wurtzite zinc monosulfide (P6_3mc), -3% biaxial strain in the (0001) plane, other dimensions held by DFT-PBE -> CBM effective mass 0.19 mₑ; vs observed: unstrained ZnS (P63mc): electron mass = 0.28 m_e (experimental value quoted from Madelung's 1992 compilation)
TlFeO2 (I-42d) by DFT-r2SCAN -> CBM effective mass 0.88 mₑ
Al5B2P7 (Imm2) by DFT-PBEsol -> CBM effective mass 0.34 mₑ
rock-salt strontium monosulfide, +1% uniaxial strain along [001] by DFT-PBEsol (remark: doubtful) -> CBM effective mass 0.40 mₑ
wurtzite ZnO (P63mc) by DFT-r2SCAN -> CBM effective mass 0.19 mₑ; vs observed: electron mass = 0.3 m_e
double perovskite Ba2CaTeO6 by DFT-r2SCAN -> CBM effective mass 0.49 mₑ
Al3PSb2 (I-4m2), +3.38% shear strain between [001] and [100] by DFT-PBEsol -> CBM effective mass 0.17 mₑ
SnSiO4 (Cmmm), on the lattice of SnGeO4 by DFT-PBEsol -> CBM effective mass 0.21 mₑ